Calculated properties

At the r2SCAN shifted to the HSE06 gap level, ReO2 in No. 60 shows a calculated E_onset − E_g of 0.43 eV, an energy at which direct absorption first reaches 10 per micrometre of 1.54 eV, an optical absorption coefficient for vertical transitions at a wavelength of 589 nm of 44 per μm and a theoretical maximum power conversion efficiency of a 0.5 μm thick solar cell from direct absorption of 20.5 %. At the DFT (PBEsol) level, In2SnSe5 in P1 (remark: without LO-TO splitting) shows a top zone-centre optical mode of 247 cm^-1. According to DFT (r2SCAN), K2TcO2F4 in No. 12 has an energy above the convex hull of 47 meV/atom, a cohesive energy of the solid of 4.33 eV per atom and a crystal density of 3.54 g/cc. At the hybrid DFT (HSE06) level, a substitutional Li impurity at the Be site in Be2TeS in No. 122 (remark: further charges may be stable) shows an acceptor ionization energy (0/1-) of 0.47 eV and a (0/1-) CTL below the CBM of 2.52 eV. According to DFT (r2SCAN), MnNi4Ir in No. 65 has an unscreened Drude plasma energy of 4.55 eV, a minimum principal-axis bare plasma energy ħω_p,min of 4.03 eV, a negative of the ratio of the real to the imaginary part of the permittivity at 633 nm of 0.28, a solar-weighted absorptance of an optically thick sample of 32 %, a daylight transmission at 10 nm thickness of 16 % and a bandwidth of hyperbolic dispersion of 0.00 eV. At the r2SCAN+rVV10 level, Y2CuSb4 in P-4m2 shows a plasma frequency of 5.21 eV, a r.m.s. Fermi speed of 9.02 ×10⁵ m/s, an interconnect figure of merit ρλ of 17.7 ×10⁻¹⁶ Ω m², a minimum plasma frequency of 2.18 eV, a highest plasma frequency ω_p in any direction of 6.19 eV and a ρ × λ (best axis) of 12.9 ×10⁻¹⁶ Ω m². At the DFT (r2SCAN) level, Y2IrCuGa4 in No. 38 shows a stiffness matrix element C44 of 49.7 GPa, a stiffness matrix element C55 of 60.2 GPa and a stiffness matrix element C66 of 97.0 GPa. At the DFT (r2SCAN) level, Sc4TiAl5 in No. 123 shows a density of states at the Fermi energy of 0.36 per eV per atom. At the r2SCAN+U level, Gd2FeSbO7 in No. 74 shows a calculated smallest valence-to-conduction band separation at the same k-point of 2.59 eV and a calculated energy gap including spin-orbit interaction of 2.43 eV. Experimentally, Gd2FeSbO7 (cubic pyrochlore, Fd-3m) has a band gap of 2.15 eV (powder, UV-visible absorption). At the DFT (r2SCAN) level, the MnTc–amorphous ZrO2 interface (remark: a learned potential made the glass) shows a separated-electrode WF of 4.276 eV and an unrelaxed work of separation of 2.702 J/m2. At the r2SCAN+U level, SrV2(AsO4)2F2 in No. 1 shows an atomic volume of 13 Å³/atom. At the hybrid DFT (HSE06) level, Co3Sb(PO4)4 in No. 6 shows a calculated smallest valence-to-conduction band separation at the same k-point of 1.93 eV and a calculated energy gap including spin-orbit interaction of 1.90 eV. According to r2SCAN+rVV10, cubic MgAl2O4(110) on top of cubic BaSnO3(110), fit 2 has an ideal work of separation (W_sep) of 2.96 J/m2, a minimum distance across the interface d_min of 1.85 Å and a potential step due to the interface dipole of 0.544 eV. According to DFT (r2SCAN), a neutral P vacancy defect in GaAlP2 in No. 115 (P-rich) has an energy of formation with atoms fixed at their unrelaxed positions of 4.57 eV and a ΔM_tot of 1 Bohr magnetons. At the hybrid DFT (HSE06) level, corundum-type Mg4Ta2O9 in P-3c1 shows a calculated smallest valence-to-conduction band separation at the same k-point of 5.98 eV and a calculated energy gap including spin-orbit interaction of 5.92 eV. At the DFT (r2SCAN) level, Ti5C3As2 in No. 166 shows an unscreened Drude plasma energy of 3.69 eV, a lowest-energy plasmon of 21.56 eV, a solar-weighted absorptance of an optically thick sample of 46 %, a daylight transmission at 10 nm thickness of 26 %, a bandwidth of hyperbolic dispersion of 0.00 eV and an interband ε_2 averaged over 800–2500 nm of 30.